We ran r2SCAN on Sc2S [P4/nmm] (+0.75% biaxial strain in the (100) plane) and found that its atomic volume is 20.7 Å3/atom.
When the 99Ru Mössbauer parameters of Lu$_{2}$Ru$_{3}$Si$_{5}$ [P4/mnc, No. 128] is calculated with r2SCAN, the average Mössbauer isomer shift (IS) referenced to ruthenium metal is -0.30 mm/s.
When a sulfur interstitial in FeCo$_{2}$B [Pnma, No. 62] is calculated with r2SCAN, the change in total magnetic moment of the cell on adding one S atom is -2.57 μ_B.
When RhSnSb [P2$_{1}$/c, No. 14] is calculated with r2SCAN, the V$_{zz}$(Rh) is 7.58 ×10²¹ V/m², the η of the EFG at Rh is 0.75, the V$_{zz}$(Sn) is -21.4 ×10²¹ V/m², the η of the EFG at Sn is 0.25, the V$_{zz}$(Sb) is 17.5 ×10²¹ V/m² and the η of the EFG at Sb is 0.84.
When CaCl2-type PtO$_{2}$ is calculated with PET-OMAD-S+D3(BJ) (machine-learned potential), the lowest zone-centre optic mode frequency (negative when imaginary) is 180.6 cm-1.
We ran r2SCAN on Pt$_{3}$B$_{2}$ [R$\bar{3}$c, No. 167] and found that its calculated energy gap is 0.00 eV.
When hexagonal Hf (0001)/PbFCl-type NdSF (001) is calculated with r²SCAN+rVV10 with HSE06 band edges (remark: this method failed a lab check: a barrier's change between two metals on one substrate; 4f levels left out), the n-type Schottky barrier is -0.356 eV and the p-type Schottky barrier is 2.41 eV.
When chalcopyrite CuAlS$_{2}$ is calculated with HISS, the calculated energy gap is 3.70 eV. Experiment gives CuAlS2 (I-42d) a band gap of 3.55 eV (as the free exciton's energy, at 10 or 77 K, by photoluminescence, on a single crystal).
When YbSiCl [P$\bar{3}$m1, No. 164] is calculated with r²SCAN+rVV10, the atomic volume is 22.7 Å3/atom.
We ran EAM (force field) on Ag$_{2}$Cu [P4/nmm, No. 129] and found that its lowest zone-centre optic mode frequency (negative when imaginary) is 63.92 cm-1.
When AcNi$_{3}$Cu$_{2}$ [P6/mmm, No. 191] is calculated with r2SCAN, the CIE L* is 80, the a* is -2, the CIELAB b* is 4 and the CIE 1976 a,b chroma is 4.
When ScMgAu$_{2}$Si$_{2}$ [P$\bar{6}$m2, No. 187] is calculated with r2SCAN (remark: metallic, and in good metals electrons carry most of the heat), the K/μ is 1.88, the longitudinal wave velocity is 4.82 km/s, the transverse speed of sound is 2.69 km/s, the mean sound velocity v$_{m}$ is 2.99 km/s, the Θ$_{D}$ is 343 K and the κ$_{L}$,min is 0.84 W m⁻¹ K⁻¹.
We ran HSE06 + SOC on holes in BaSrGeO4 [P212121] (remark: The holes are so heavy that they may hop rather than move in bands, which the calculation assumes) and found that its S (600 K, doping 1e+18 cm⁻³) is 817 uV/K, its S (600 K, doping 1e+19 cm⁻³) is 619 uV/K, its S (600 K, doping 1e+20 cm⁻³) is 421 uV/K and its S (600 K, doping 1e+21 cm⁻³) is 225 uV/K.
We ran r2SCAN on Ba$_{2}$MgGa$_{4}$Sn$_{3}$ [P$\bar{4}$m2, No. 115] and found that its ⟨q$_{Bader}$⟩(Ba) is 1.25 e, its ⟨q$_{Bader}$⟩(Mg) is 1.33 e, its ⟨q$_{Bader}$⟩(Ga) is -0.63 e and its ⟨q$_{Bader}$⟩(Sn) is -0.45 e.
We ran r²SCAN+rVV10 on BaIrAuSb$_{2}$ [P4/nmm, No. 129] and found that its imaginary part of the interband dielectric function at 3 eV is 9.2 and its imaginary part of the interband dielectric function at 5 eV is 8.1.
When BaSrPdGa [R3m, No. 160] (at 2 GPa) is calculated with PBEsol (remark: without LO-TO splitting), the highest optical phonon frequency at Γ is 197 cm-1.
When Nb6MoIn [Pm-3] is calculated with r2SCAN, the elastic shear modulus is 66.5 GPa, the Young's modulus E is 178 GPa, the Poisson's coefficient ν is 0.34, the ρ is 8.81 g cm⁻³, the modulus of hydrostatic compression is 181 GPa and the elastic anisotropy index Aᵁ is 0.32.
We ran r²SCAN+rVV10 on C$_{6}$H$_{8}$Br$_{2}$HgN$_{2}$ [P$\bar{1}$, No. 2] and found that its effective electron mass at 7° to the a direction is 2.3 m0, its electron effective mass at 6° from the normal to the ac plane is 6.1 m0 and its m$_{e}$* (10° from [001]) is 17 m0.
When C15H10ClNO2 [P-1] is calculated with r²SCAN+rVV10, the N 2p orbital occupancy per atom is 3.3, the normalized first moment of the occupied N 2p projected density of states about the VBM is -5.64 eV, the Cl 3p orbital occupancy per atom is 5.0 and the normalized first moment of the occupied Cl 3p projected density of states about the VBM is -3.48 eV.
When Ta3NbPt [P21/m] is calculated with r2SCAN, the closest Ta–Pt contact distance is 2.77 Å and the closest Ta–Nb contact distance is 2.82 Å.
When hexagonal Re (10$\bar{1}$0) on an orthorhombic Bi$_{2}$SiO$_{5}$ (110) substrate is calculated with r²SCAN+rVV10, the smallest cross-interface atomic separation is 1.80 Å and the interface dipole Δ is 1.44 eV.
When a (11$\bar{2}$0)-oriented surface of GaAl$_{3}$As$_{2}$Sb$_{2}$ [P3m1, No. 156] (4.2 Å film) is calculated with MS1, the surface electron affinity is 3.69 eV.
When Sr$_{2}$PtSi$_{2}$ [C2/m, No. 12] is calculated with r2SCAN, the elastic stiffness C46 is 12.6 GPa.
We ran r²SCAN+rVV10 on Na2PuSbTe4 [P2/m] and found that its highest spin moment in any atom-centred sphere is 4.95 μ_B.